Task: estimate the DFT-r2SCAN result for PdCu4 (space group P4_2/m, No. 84).
Answer: mean Bader basin volume (Pd) 15.4 Å³ and mean Bader basin volume (Cu) 11.4 Å³

Task: estimate the SCAN+rVV10 result for LuSi2NbO8 (space group I-4).
Answer: computed band gap 3.1 eV

Task: estimate the DFT-HSE06 result for Ca2NiN2 (space group C2/m, No. 12).
Answer: computed band gap 1.4 eV

Task: estimate the DFT-r2SCAN result for Sr2RhPtAl4 (space group Amm2, No. 38).
Answer: states at Fermi level with spin-orbit coupling 0.44 per eV per atom

Task: estimate the DFT-HSE06 result for GdPdSb (space group F-43m).
Answer: formation energy -1.3 eV per atom

Q: What does DFT-HSE06 give for O vacancy in SrSeO4 (space group P21/c) (site 4e at 0.41 0.22 0.12) (remark: further charges may be stable)?
A: The transition level above valence band (+2/0) is 1.59 eV and the transition level below conduction band (+2/0) is 4.38 eV.

When MgO2 (Pa-3) is measured, a = 4.839 Å (nanostructure, powder XRD matched to a JCPDF card).
Q: What does DFT-r2SCAN give for MgO2 (space group Pa-3)?
A: The lattice constant a is 4.826 Å.

Q: What does DFT-r2SCAN give for the (1-10) surface of Ca7MgZn8O16 (space group P1, No. 1)?
A: The surface energy is 1.2 J/m².

Task: estimate the DFT-PBEsol result for NaLuSe2 (space group R-3m, No. 166).
Answer: density 6.162 g/cm³, mean distance to the nearest neighbour 2.840 Å, lattice constant a 4.007 Å, lattice constant c 20.70 Å and mean distance from the Lu site to its 6 nearest neighbours 2.792 Å

Task: estimate the DFT-r2SCAN result for ZrCdMg2 (space group P4/mmm, No. 123) (remark: doubtful: differences from other cells or methods may come from unequal k-meshes, smearings or other settings).
Answer: bulk modulus 67 GPa

Task: estimate the r2SCAN+U result for perovskite erbium manganite.
Answer: electrons per atom (filled shells, Er 5d) 1.2, band centre from the valence band top (filled shells, Er 5d) -4.49 eV, electrons per atom (filled shells, Mn 3d) 4.9, band centre from the valence band top (filled shells, Mn 3d) -4.29 eV, electrons per atom (filled shells, O 2p) 5.0 and band centre from the valence band top (filled shells, O 2p) -3.93 eV

Task: estimate the DFT-r2SCAN result for Cr4Fe (space group C2/m).
Answer: magnetic moment 0.0 μB per atom

Q: What does DFT-PBEsol give for Cd2SnGeP4 (space group I-4) (+1.2% biaxial strain in the (100) plane)?
A: The volume is 24 Å³ per atom.

Task: estimate the DFT-r2SCAN result for a neutral Nb antisite on the Hg site in Hg2NbF6 (space group P-31m, No. 162) (27-atom cell).
Answer: density of states within about 0.4 eV of the Fermi level 0.221 states/eV per atom

Q: What does DFT-HSE06 give for Zr2VIn3 (space group R-3m, No. 166) (on the lattice of Zr2VAl3)?
A: The computed band gap is 0.0 eV.

Q: What does DFT-r2SCAN give for Sc2Ni4Zn5 (space group Fmmm, No. 69)?
A: The plasma frequency is 3.49 eV, the rms Fermi velocity is 3.39 ×10⁵ m/s, the resistivity times mean free path is 15.4 ×10⁻¹⁶ Ω m², the lowest plasma frequency is 2.77 eV, the highest plasma frequency is 4.42 eV and the resistivity times mean free path along best axis is 10.5 ×10⁻¹⁶ Ω m².

Task: estimate the DFT-r2SCAN result for LiTb5Sn3 (space group P6_3/mcm, No. 193).
Answer: unscreened plasma energy of free electrons 2.57 eV, least unscreened plasma energy over polarisations 1.75 eV, lowest plasmon 13.75 eV, sunlight absorbed by an opaque piece 52 %, daylight through a 10 nm film 30 % and width of hyperbolic range 0.00 eV

Task: estimate the r2SCAN+U result for BaMn2Ti2O7 (space group Imm2, No. 44).
Answer: computed band gap 2.1 eV

When InSb (F-43m) is measured, the density is 5.7751 g/cm³ (zincblende, 300 K) and a = 6.479 Å (sphalerite, 298 K).
Task: estimate the DFT-r2SCAN result for zinc-blende InSb (space group F-43m).
Answer: density 5.571 g/cm³, mean distance to the nearest neighbour 2.840 Å, lattice constant a 6.558 Å and shortest distance from In to another atom 2.840 Å

Task: estimate the r2SCAN+rVV10 result for Pnma La2TiO5(001) on Fm-3m PbSe(110).
Answer: work of separation 0.63 J/m², shortest distance across 2.30 Å and interface dipole -1.05 eV

Task: estimate the r2SCAN+U result for Zn3Fe2O7 (space group Cmc2_1, No. 36).
Answer: field gradient Vzz (Fe) -4.49 ×10²¹ V/m² and field gradient's asymmetry (Fe) 0.58

Q: What does DFT-r2SCAN give for Sr2Pd4GaSi3 (space group P-4m2, No. 115)?
A: The width of hyperbolic range is 0.00 eV and the mean interband ε2 from 800 to 2500 nm is 38.

Task: estimate the DFT-r2SCAN result for MgCr2Pd9 (space group P4/mmm, No. 123).
Answer: quadrupole coupling size (Cr) 0.774 MHz and highest NQR line (Cr) 0.387 MHz

Q: What does HSE06 + spin-orbit coupling give for holes in CdGa2SnAs4 (space group I-42m)?
A: The highest power factor over relaxation time (with a coefficient of at least 100 microvolt per K, 300 K) is 5.7 ×10¹⁰ W/(m K² s) and the highest power factor over relaxation time (with a coefficient of at least 100 microvolt per K, 600 K) is 26 ×10¹⁰ W/(m K² s).